Calculated properties

We ran PBEsol on fcc copper (-2.4% biaxial strain parallel to (001)) and found that its electron-phonon resistivity at 300 K is 1.6 μΩ cm. In experiments on unstrained Cu (Fm-3m), the resistivity is 1.72 μΩ cm (bulk).
We ran PBEsol on HfNbC2 (P4/mmm) (1 + 1 superlattice) and found that its electron-phonon resistivity at 300 K is 18.5 μΩ cm.
When α-zirconium (No. 194) is calculated with r2SCAN, the electron-phonon resistivity at 300 K is 42.3 μΩ cm. When it is measured, the resistivity is 41 μΩ cm (293 K, soft).
We ran r2SCAN on Nb3Sb (Pm-3n) (remark: doubtful) and found that its electron-phonon resistivity at 300 K is 73.3 μΩ cm. When it is measured, the resistivity is 72 μΩ cm (single crystal, 300 K, four-probe ac).